Calculated properties

rhombohedral magnesium cyanamide (R-3m), -2% uniaxial strain along [11-20]; GGA-PBEsol (remark: doubtful); κL along the c axis at 300 K: 28.00 W/m·K
cubic intermetallic La2ZnAl (Fm-3m); r²SCAN; average QTAIM atomic volume of La: 25.8 Å^3; average QTAIM atomic volume of Zn: 26.0 Å^3; average QTAIM atomic volume of Al: 31.8 Å^3
r-boron nitride, +2% biaxial strain in the (0001) plane; LDA; elastic strain energy: 22.33 meV/atom; average in-plane stress (σxx + σyy)/2 (tensile > 0): 21.32 GPa
hexagonal AgNbSe2 (silver niobium selenide) (P6_3/mmc); r²SCAN; reflectance (λ = 450 nm): 36 %; reflectance (λ = 550 nm): 30 %; reflectance (λ = 633 nm): 32 %; reflectance (λ = 650 nm): 34 %
hexagonal Ag3Nb4S8 (silver niobium sulfide) (P6_3mc); r²SCAN; ΔEf: -1.0 eV atom⁻¹
monoclinic C6H4BrCu2N5 (Cc); r²SCAN + spin-orbit coupling (remark: The undoped crystal's own electrons and holes change the coefficient by 10 μV/K or more up to 10¹⁸ per cm³ at 900 K, and the second set's often at heavier doping and lower temperature too. Those values hang on the gap, and on giving electrons and holes the same relaxation time. r2SCAN usually makes a gap too narrow); intrinsic conductivity normalised by the relaxation time τ at 600 K: 2.3e-05 ×10¹⁸ per Ω m s; intrinsic conductivity normalised by the relaxation time τ at 900 K: 0.0021 ×10¹⁸ per Ω m s
Ta4GeP (P4/mcc); r²SCAN; density of electronic states at εF: 0.53 per eV per atom
tetragonal YbPd2As2 (ytterbium palladium arsenide) (I4/mmm); r²SCAN; bare intraband plasma frequency ħω_p: 4.39 eV; minimum unscreened ħω_p over polarizations: 3.96 eV; lowest plasmon energy: 14.34 eV; −ε1/ε2 at 633 nm: 0.17; solar energy absorption of an opaque layer: 47 %; VLT (10 nm film): 39 %
Mg6InSn2 (Immm); r²SCAN; shear modulus: 15.5 GPa; Young's modulus of elasticity: 41.7 GPa; Poisson's ratio (μ): 0.35; ρ_calc: 4.01 g/cc; bulk modulus under hydrostatic loading: 46.2 GPa; universal anisotropy index (5G_V/GR + KV/KR − 6): 0.65
calcium oxide; r²SCAN+rVV10; average volume per atom: 14 Å^3/atom; vs experimental value: volume = 13.97 Å³/atom (293 K, diffraction)
Cs4SSe (R-3m), N substituting for S, 1 in 4; r²SCAN+rVV10; energy of substitution: 5.5 eV
CsCuSe (Cmcm), -2.4% uniaxial strain along [100]; PBE0+SOC; lowest optical phonon frequency at Γ (imaginary shown as negative): 23.89 cm-1
cubic AgPu2S4 (silver plutonium sulfide) (Fd-3m); r²SCAN+rVV10; mean atoms-in-molecules (AIM) charge on Ag: 0.53 e; mean atoms-in-molecules (AIM) charge on Pu: 1.91 e; mean atoms-in-molecules (AIM) charge on S: -1.09 e
orthorhombic intermetallic Au2InBi (Pmmn); r²SCAN; main component Vzz of the EFG tensor at In: 5.37 ×10²¹ V/m²; asymmetry parameter η of the In EFG tensor: 0.55; magnitude of CQ(In): 100 MHz; highest ν_NQR(In): 16.3 MHz; main component Vzz of the EFG tensor at Bi: -13.6 ×10²¹ V/m²; asymmetry parameter η of the Bi EFG tensor: 0.28
orthorhombic intermetallic Sc11Ni4Al9 (Cmmm); r²SCAN; plasma frequency: 2.68 eV; rms electron group velocity at EF: 3.24 ×10⁵ m/s; interconnect figure of merit ρλ: 24.6 ×10⁻¹⁶ Ω m²; minimum plasma frequency: 1.50 eV; Drude plasma energy (maximum over directions): 3.93 eV; ρλ product along the best axis: 12.9 ×10⁻¹⁶ Ω m²
trigonal AlBP2 (P3m1); GGA-PBEsol; lowest optical phonon frequency at Γ (imaginary shown as negative): 73.76 cm-1
WC(10-10) [P-6m2] on top of ZnGeAs2(100) [I-42d]; r²SCAN+rVV10; closest atomic contact across the interface: 1.95 angstrom; interfacial dipole shift: 0.99 eV
BaCuSi2O6 (I41/acd); r²SCAN shifted to the HSE06 gap; absorption threshold for vertical transitions at α = 1 μm⁻¹: 4.25 eV; computed absorption threshold measured from the band-gap energy: 0.00 eV; absorption threshold for vertical transitions at α = 10 μm⁻¹: 4.25 eV; absorption coefficient at 589 nm from direct transitions: 0.00 per μm; limiting efficiency of a 0.5-micrometre-thick solar cell based on the direct absorption spectrum: 0.0 %
Ba2PuZrO6 (Fm-3m); r²SCAN+U; energy above the convex hull: 24 meV/atom; ρ_calc: 7.32 g/cc
triclinic C10H18Cu2N4O10 (P-1); r²SCAN+rVV10; stiffness matrix element C11: 49.6 GPa; stiffness matrix element C12: 15.6 GPa; stiffness matrix element C13: 27.1 GPa; stiffness matrix element C22: 43.1 GPa; stiffness matrix element C23: 18.0 GPa; stiffness matrix element C33: 39.4 GPa
glassy Sn0.38Zn0.36In0.26Ox; r²SCAN+rVV10 (remark: a learned potential made the glass); cv (harmonic, 500 K): 0.463 J/g·K; cv (harmonic, 600 K): 0.476 J/g·K
Nb5Si2As (I4/mcm); r²SCAN; bulk elastic modulus: 201 GPa
SrMg2Bi2 (P-3m1), at 600 K; r²SCAN+rVV10; 50% thermal conductivity accumulation frequency at 100 nm grain size: 48 cm-1; 90% thermal conductivity accumulation frequency at 100 nm grain size: 78 cm-1
trigonal intermetallic TaMo2 (P-3m1); r²SCAN; L*: 80; a* value: 1; b* (CIELAB color): -1; chroma (C*ab): 1
rhombohedral intermetallic Ag3In4 (R-3m); GGA-PBEsol (remark: doubtful: the k-mesh, or the interpolation on it, may be too coarse); density of electronic states g(E) within roughly 0.2 eV on either side of the Fermi level: 0.354 states/eV per atom
orthorhombic Cd2SeTe2Zn (Cmc2_1); r²SCAN+rVV10; dNN(Zn–Se): 2.45 angstrom; dNN(Zn–Te): 2.64 angstrom; dNN(Cd–Se): 2.65 angstrom
orthorhombic intermetallic Mn3Co2Ni7 (Pmmm); MACE-MPA-0 (machine-learned potential); average volume per atom: 11 Å^3/atom
rhombohedral intermetallic Ta2VCr3 (R-3m); r²SCAN (remark: metallic, and in good metals electrons carry most of the heat); ratio of bulk modulus to shear modulus: 2.50; longitudinal sound velocity vL: 5.81 km/s; transverse sound velocity: 2.97 km/s; average acoustic velocity: 3.32 km/s; θ_Debye: 411 K; amorphous limit of the lattice thermal conductivity: 1.1 W/m·K
trigonal As6Ga2InSb3 (P3m1); LAK; density of electronic states g(E) within roughly 0.4 eV on either side of the Fermi level: 0.297 states/eV per atom
cubic Ca6Mg2O (calcium magnesium oxide) (Fm-3m); r²SCAN; bulk elastic modulus: 30 GPa
Li2Co(PO4)F (Pnma); r²SCAN+U; average volume per atom: 10 Å^3/atom; vs experimental value: volume = 10.08 Å³/atom (293 K, diffraction)
triclinic C10H9BrN4OS (P-1); r²SCAN+rVV10; energy above the convex hull: 306 meV/atom; energy of cohesion: 4.83 eV atom⁻¹; ρ_calc: 1.83 g/cc